{"formula": "Sn₂MnF₁₁", "sg": "C2", "xc": "DFT-HSE06", "calculated smallest direct gap [eV]": 2.91, "calculated band gap with SOC [eV]": 2.91}
{"formula": "CuSr₂O₂Cl₂", "sg": "I4/mmm", "xc": "DFT-r2SCAN", "first-neighbor distance r(Cu–O) [angstrom]": 1.98, "first-neighbor distance r(Sr–O) [angstrom]": 2.60, "first-neighbor distance r(Cu–Cl) [angstrom]": 2.88}
{"formula": "C₄H₅CuN₂S₃", "sg": "P2₁/c", "xc": "DFT-HSE06", "calculated smallest direct gap [eV]": 2.91, "calculated band gap with SOC [eV]": 2.90}
{"formula": "Ga₄PdSc₅", "sg": "P4/mmm", "case": "(110) surface, 4.7 Å film", "xc": "DFT-HSE06", "calculated bandgap energy [eV]": 0.00}
{"formula": "Tc₂O₇", "sg": "Pbca", "xc": "DFT-HSE06", "calculated smallest direct gap [eV]": 3.99, "calculated band gap with SOC [eV]": 3.98}
{"formula": "SrLiAs", "sg": "Pnma", "case": "at 300 K", "xc": "DFT-r2SCAN", "median heat-carrier MFP [nm]": 16, "median phonon group velocity (heat-carrying modes) [km s⁻¹]": 2.3, "median phonon lifetime (heat-carrying modes) [ps]": 6.9}
{"formula": "eta-Sn₄Au", "sg": "Ccce", "xc": "PBEsol+SOC", "plasma energy ħω_p [eV]": 5.2, "root-mean-square Fermi velocity [×10⁶ m/s]": 0.76, "spin-summed Fermi-level DOS [per eV per atom]": 0.44, "electron-phonon coupling strength": 0.71, "transport e-ph coupling strength (λtr)": 0.70, "phonon energy at 50% of the integrated transport EPC strength λtr [meV]": 6.7}
{"formula": "Al₂CaSb₂O₇", "sg": "R32", "xc": "DFT-r2SCAN", "average volume per atom [Å³/atom]": 15.2}
{"formula": "Fe14IrZn", "sg": "Cmmm", "xc": "DFT-r2SCAN", "Ir atomic magnetic moment μ(Ir) [μB]": 0.72, "Zn atomic magnetic moment μ(Zn) [μB]": -0.09}
{"formula": "GaAuTi", "sg": "F-43m", "xc": "DFT-PBEsol", "remark": "doubtful", "static dielectric constant": 28.0}
{"formula": "Ga₃ZnIr₂Ca₂", "sg": "Cm", "xc": "DFT-r2SCAN", "Im ε_inter at ħω = 0.5 eV": 58, "Im ε_inter at ħω = 0.75 eV": 36, "Im ε_inter at ħω = 1 eV": 30, "Im ε_inter at ħω = 1.25 eV": 23, "Im ε_inter at ħω = 1.5 eV": 24, "Im ε_inter at ħω = 2 eV": 12}
{"formula": "Bi₂CuSe₄O₁₂", "sg": "P2₁/c", "xc": "r²SCAN+U", "energy above the hull (EAH) [meV atom⁻¹]": 0.0, "ρ [g/cm^3]": 5.67, "spin-orbit-corrected formation energy per atom [eV/atom]": -1.021}
{"formula": "Ga₂SrO₄", "sg": "P2₁", "observed": "Ga2SrO4 (P21/c): volume = 14.42 Å³/atom (diffraction)", "xc": "MACE-MPA-0 (machine-learned potential)", "average volume per atom [Å³/atom]": 15.2}
{"formula": "Zr₃Ca₂O₈", "sg": "C2/m", "case": "point defect Hᵢ, in the growth that favours it most", "xc": "r²SCAN with HSE06 band edges", "defect formation enthalpy with the Fermi energy at midgap [eV]": 0.09}
{"formula": "EuRbFr₂Cl₆", "sg": "R-3m", "xc": "r²SCAN+rVV10", "principal component of the electric field gradient at the chlorine site [×10²¹ V/m²]": 2.78, "EFG asymmetry parameter η at the Cl site": 0.07, "magnitude of CQ(Cl) [MHz]": 5.49, "position of the highest-frequency peak in the chlorine NQR spectrum [MHz]": 2.75}
{"formula": "beta-AlCo", "xc": "DFT-r2SCAN", "maximum magnetic moment on an individual atom [μB]": 0.59, "saturation magnetisation μ_0M_s [T]": 0.00, "modulus of the electron spin polarization P(EF) [%]": 0.00, "energy by which FM order is favored over the best competing order [meV per magnetic atom]": -21}
{"formula": "NpAgBr₆", "sg": "C2/m", "xc": "r²SCAN+rVV10", "average volume per atom [Å³/atom]": 31.4}
{"formula": "Th₂BaS₅", "sg": "P2₁/c", "case": "(10-1) surface", "xc": "r²SCAN+rVV10", "specific surface energy [J m-2]": 0.87}
{"formula": "RuSbAs", "sg": "Pmn2₁", "xc": "DFT-r2SCAN", "C11 [GPa]": 233, "C12 [GPa]": 93.1, "C13 [GPa]": 37.9, "C22 [GPa]": 278, "C23 [GPa]": 94.0, "C33 [GPa]": 335}
{"formula": "UMn₂Na₃Se₆", "sg": "C2/m", "xc": "r²SCAN shifted to the HSE06 gap", "zero-frequency electronic refractive index": 2.63, "electronic dielectric constant": 6.90, "refractive index n (λ = 589 nm)": 2.58, "birefringence in the long-wavelength limit": 0.308, "Δn at 589 nm": 0.239, "lowest photon energy with direct absorption coefficient α_dir ≥ 1 μm⁻¹ [eV]": 1.52}
{"formula": "CuLuSrSe₃", "sg": "Cmcm", "xc": "DFT-r2SCAN", "net spin moment [Bohr magnetons per atom]": 0.00}
{"formula": "SnP₇", "sg": "P2₁/c", "xc": "DFT-r2SCAN", "G-modulus [GPa]": 22.8, "Young modulus [GPa]": 55.3, "Poisson's ratio": 0.21, "ρ [g/cm^3]": 3.14, "hydrostatic bulk modulus [GPa]": 28.9, "universal elastic anisotropy index": 1.7}
{"formula": "MoMg₃O₆", "sg": "R-3", "xc": "DFT-r2SCAN", "principal component of the electric field gradient at the magnesium site [×10²¹ V/m²]": 1.38, "EFG asymmetry parameter η at the Mg site": 0.77, "magnitude of CQ(Mg) [MHz]": 6.66, "position of the highest-frequency peak in the magnesium NQR spectrum [MHz]": 1.83}
{"formula": "KInSe2", "sg": "C2/c", "xc": "HSEsol", "a [angstrom]": 11.420, "length of lattice vector b [angstrom]": 11.424, "c [angstrom]": 15.562, "unit cell parameter beta [°]": 99.80}